cubic Nb3O8W [#221], ε_[111] = +1.6%, uniaxial by HSE → mean atomic volume 10.0 Å^3/atom
trigonal Cs2Dy2SSe3 [#156] by r²SCAN+rVV10 → mean atomic volume 30.8 Å^3/atom
orthorhombic As2K2Sn [#72], ε_[010] = -0.8%, uniaxial by GGA-PBEsol → mean atomic volume 33.2 Å^3/atom
BiGaCl [P-1] by r²SCAN+rVV10 → mean atomic volume 29.6 Å^3/atom
monoclinic Ru2Si [#12] by PET-OMAD-S (machine-learned potential) → mean atomic volume 12.8 Å^3/atom
cubic N4NbZr3 [#221] by LDA → mean atomic volume 11.3 Å^3/atom
PdAuAgIn [F-43m] by r²SCAN → mean atomic volume 17.5 Å^3/atom
orthorhombic BaHg4Sr2 [#71], (001) in-plane biaxial strain of -3% by PET-OMat-S (machine-learned potential) → mean atomic volume 33.6 Å^3/atom
tetragonal AsCuGeTi [#129] by r²SCAN → mean atomic volume 15.2 Å^3/atom
orthorhombic AgRbSe4Y2 [#63] by r²SCAN+rVV10 → mean atomic volume 27.1 Å^3/atom
InGaSe [P-3m1] by r²SCAN+rVV10 → mean atomic volume 25.9 Å^3/atom
tetragonal Ca5Ga2Si [#140] by r²SCAN → mean atomic volume 28.1 Å^3/atom
monoclinic Co2GaPr [#10] by r²SCAN → mean atomic volume 17.8 Å^3/atom; vs experimental value: Co2GaPr (Pmma): volume = 17.41 Å³/atom (diffraction)
monoclinic AsPTa [#13] by r²SCAN → mean atomic volume 17.0 Å^3/atom
monoclinic InPd3Ti [#12] by r²SCAN → mean atomic volume 16.0 Å^3/atom
rhombohedral In3K3O8Pd [#166] by r²SCAN → mean atomic volume 14.9 Å^3/atom